First-principles data

compound  symmetry  theory  site-resolved spin magnetic moment of Ni [Bohr magnetons]  expt.
hexagonal nickel sulphide  -  r2SCAN  1.21  ordered moment = 1.5 μB (for Ni, just below the first-order magnetic transition)
CdCl2-type NiI2  R-3m  HSE06  1.55  ordered moment = 1.6 μB (for Ni, 4.2 K, neutron diffraction)
rutile nickelous fluoride  P42/mnm, #136  vdW-DF3-opt2  1.58  ordered moment = 2 μB (tetragonal, for Ni, 23 K)